DFT results

Formula  Space group  System  observed  Theory  Remark  Result
MoSrF$_7$  P2$_1$  -  -  r2SCAN+U  -  B$_0$ 59 GPa
SnTiCo$_2$  P6$_3$/mmc  -  -  r2SCAN  -  reflectance (λ = 450 nm) 57 %; reflectance (λ = 550 nm) 51 %; reflectance (λ = 633 nm) 55 %; reflectance (λ = 650 nm) 55 %
AlB$_3$P$_3$As  Pm  -  -  rSCAN  doubtful: it includes the strain energy of another functional's geometry  formation energy from the elements -0.2 eV per atom
Na2Ti4O9  C2/m  -  -  r2SCAN  -  valence-band separation E$_{v1}$ − E$_{v2}$ 0.00 eV
SnGe$_2$Te$_3$  P-3m1  -  -  r2SCAN+rVV10  -  main component V$_{zz}$ of the EFG tensor at Sn -0.85 ×10²¹ V/m²; tin electric field gradient (EFG) asymmetry parameter 0.00; main component V$_{zz}$ of the EFG tensor at Ge -0.56 ×10²¹ V/m²; germanium electric field gradient (EFG) asymmetry parameter 0.00; Ge quadrupolar coupling magnitude 2.64 MHz; highest nuclear quadrupole resonance frequency of germanium 0.439 MHz
NaSbF4  P21/c  -  volume 15.89 Å³/atom (diffraction)  r2SCAN+rVV10  -  volume 15 A^3/atom
Al$_2$NP  R3m  -  -  HSE06  -  calculated minimum direct band gap 0.374 eV; Voigt–Reuss–Hill shear modulus 65.58 GPa; Young's modulus (Voigt–Reuss–Hill average) 167.2 GPa; elastic stiffness c11 211.9 GPa; elastic stiffness c12 67.92 GPa; elastic stiffness c13 65.55 GPa
Sr$_2$CN$_2$Cl$_2$  C2/m  interstitial Sr, in the growth limit that most favours this defect  -  r2SCAN with HSE06 band edges  further charges may be stable  E$_f$(q = +2, E$_F$ = E$_{VBM}$) -4.93 eV; E$_f$(q = +1, E$_F$ = E$_{VBM}$) -0.88 eV; E$_f$(q = 0, E$_F$ = E$_{VBM}$) 2.92 eV